Simulation summary

According to r²SCAN+U, Sr$_{6}$ScCr(BO$_{3}$)$_{6}$ (R$\bar{3}$, no. 148) has a calculated lowest direct bandgap of 3.90 eV.
At the HSE06 level, BaYbAgS$_{3}$ (C2/m, no. 12) shows a calculated lowest direct bandgap of 1.03 eV.
According to HSE06, CsCuAlF$_{6}$ (Pnma, no. 62) has a calculated lowest direct bandgap of 4.58 eV.
At the HSE06 level, C9H6O4Zn (P21/c) shows a calculated lowest direct bandgap of 4.28 eV and a calculated energy gap including spin-orbit interaction of 3.99 eV.
At the HSE06 level, Ca2Ir3O8 (C2/m) shows a calculated lowest direct bandgap of 1.50 eV.
At the HSE06 level, NbCrMnGa (F$\bar{4}$3m, no. 216) shows a calculated lowest direct bandgap of 0.57 eV.
At the HSE06 level, GaCr(BO3)2 (R-3) shows a calculated lowest direct bandgap of 5.09 eV.
According to HSE06, Hf$_{2}$N$_{2}$S (P$\bar{3}$m1, no. 164) has a calculated lowest direct bandgap of 2.99 eV, a calculated energy gap including spin-orbit interaction of 1.76 eV and a calculated lowest direct energy gap with spin–orbit effects of 3.00 eV.
According to G0W0@r²SCAN, plus r²SCAN's shift by spin-orbit coupling, defect chalcopyrite cadmium indium telluride (lattice parameters and atomic positions from r2SCAN+rVV10) has a calculated lowest direct bandgap of 1.60 eV. Experiment gives it a smallest direct gap of 1.25 eV (293 K, unpolarized, optical absorption).
According to HSE06, orthorhombic-I zirconium(IV) oxide has a calculated lowest direct bandgap of 5.17 eV and a calculated energy gap including spin-orbit interaction of 5.17 eV. In the lab, ZrO2 (monoclinic, P21/c) shows a smallest direct gap of 5.3 eV (electron energy loss spectroscopy). In the lab, ZrO2 (phase not stated) shows a band gap of 5.8 eV (indirect).
At the HSE06 level, KCuPdS5 (P21/m) shows a calculated lowest direct bandgap of 2.07 eV and a calculated energy gap including spin-orbit interaction of 1.97 eV.
At the HSE06 level, wurtzite mercury(II) sulfide shows a calculated lowest direct bandgap of 0.46 eV, a calculated energy gap including spin-orbit interaction of 0.43 eV and a calculated lowest direct energy gap with spin–orbit effects of 0.43 eV. In experiments on HgS (P3121), the band gap is 2.1 eV (red form). In experiments on HgS (red HgS, P3121), the band gap is 2.1 eV.
At the HSE06 level, Ca2SnGeSe4 (P2/m) shows a calculated lowest direct bandgap of 1.47 eV, a calculated energy gap including spin-orbit interaction of 1.44 eV and a calculated lowest direct energy gap with spin–orbit effects of 1.44 eV.
At the HSE06 level, vanadium(II) oxide (P6$_{3}$/mmc, no. 194) shows a calculated lowest direct bandgap of 3.50 eV.
At the HSE06 level, Ba2Ca2Bi3 (C2/m) shows a calculated lowest direct bandgap of 0.97 eV and a calculated energy gap including spin-orbit interaction of 0.59 eV.
At the HSE06 level, ErSm<sub>2</sub>K<sub>3</sub>O<sub>6</sub> (C2/m) (remark: 4f levels left out) shows a calculated lowest direct bandgap of 5.47 eV.
According to HSE06, Fr$_{3}$Ca$_{2}$I$_{2}$Br$_{5}$ (I4/mmm, no. 139) has a calculated lowest direct bandgap of 5.11 eV, a calculated energy gap including spin-orbit interaction of 4.75 eV and a calculated lowest direct energy gap with spin–orbit effects of 4.75 eV.
At the HSE06 level, C$_{9}$H$_{27}$Si$_{3}$Sn (R32, no. 155) shows a calculated lowest direct bandgap of 4.76 eV, a calculated energy gap including spin-orbit interaction of 4.59 eV and a calculated lowest direct energy gap with spin–orbit effects of 4.69 eV.
According to HSE06, TlGdS$_{2}$ (P6$_{3}$/mmc, no. 194) has a calculated lowest direct bandgap of 2.27 eV and a calculated energy gap including spin-orbit interaction of 1.93 eV.
At the r²SCAN+U+rVV10 level, Cu$_{2}$CoTeO$_{6}$ (I2$_{1}$2$_{1}$2$_{1}$, no. 24) shows a calculated lowest direct bandgap of 1.36 eV and a calculated energy gap including spin-orbit interaction of 1.29 eV.
At the HSE06 level, MgIn$_{4}$ON$_{4}$ (Pmn2$_{1}$, no. 31) shows a calculated lowest direct bandgap of 0.79 eV and a calculated energy gap including spin-orbit interaction of 0.79 eV.
According to HSEsol, Ir$_{2}$WO$_{6}$ (P4$_{2}$/mnm, no. 136) has a calculated lowest direct bandgap of 0.66 eV, a calculated energy gap including spin-orbit interaction of 0.45 eV, a mass density of 11.52 g/cc and a decomposition energy (negative if stable) of 72 meV/atom.
At the HSE06 level, K2BaAm2O7 (I4/mmm) shows a calculated lowest direct bandgap of 2.91 eV.
At the r2SCAN level, AuLi<sub>7</sub>N<sub>2</sub> (Cmmm) shows a calculated lowest direct bandgap of 0.26 eV and a calculated energy gap including spin-orbit interaction of 0.17 eV.
According to GW (G0W0@r²SCAN), BaTiTeO6 (P312) has a calculated lowest direct bandgap of 4.93 eV, a QP renormalization factor Z$_{VBM}$ of 0.76, a quasiparticle renormalization factor Z at the CBM of 0.77, a calculated energy gap including spin-orbit interaction of 4.93 eV and a calculated lowest direct energy gap with spin–orbit effects of 4.93 eV.
According to HSE06, nickel ultraphosphate (P2$_{1}$/c, no. 14) has a calculated lowest direct bandgap of 6.16 eV.
According to r²SCAN0, Li$_{2}$BeCl$_{4}$ (R$\bar{3}$, no. 148) has a calculated lowest direct bandgap of 8.47 eV, a mass density of 1.73 g/cc and a decomposition energy (negative if stable) of 23 meV/atom.
According to HSE06, Mg$_{4}$Zn$_{7}$O$_{11}$ (Cc, no. 9) has a calculated lowest direct bandgap of 3.41 eV.
At the HSE06 level, Cs$_{2}$KNp$_{3}$O$_{12}$ (R$\bar{3}$m, no. 166) shows a calculated lowest direct bandgap of 2.75 eV, a calculated energy gap including spin-orbit interaction of 2.32 eV and a calculated lowest direct energy gap with spin–orbit effects of 2.32 eV.
At the HSE06 level, LaAgTeS (R-3m) shows a calculated lowest direct bandgap of 2.55 eV.
At the r²SCAN+U level, ZnCrO(AsO$_{4}$) (Pnma, no. 62) shows a calculated lowest direct bandgap of 1.95 eV.
At the r2SCAN level, CuAuSe3S (P21/m) shows a calculated lowest direct bandgap of 0.63 eV and a calculated energy gap including spin-orbit interaction of 0.12 eV.